- CaF2 (Fm-3m, Z = 4): volume of the unit cell (measured) 163 Å³
- NiSbS (ullmannite, P213, Z = 4, single crystal, natural mineral, Montenarba, Sardinia): volume of the unit cell (measured) 205.9 Å³
- KTa3CuO9 (Pnc2, 56 atoms per cell, diffraction): volume of the unit cell (measured) 689.5 Å³
- Cs2PdI2Cl4 (I4/mmm, 18 atoms per cell, diffraction): volume of the unit cell (measured) 596.7 Å³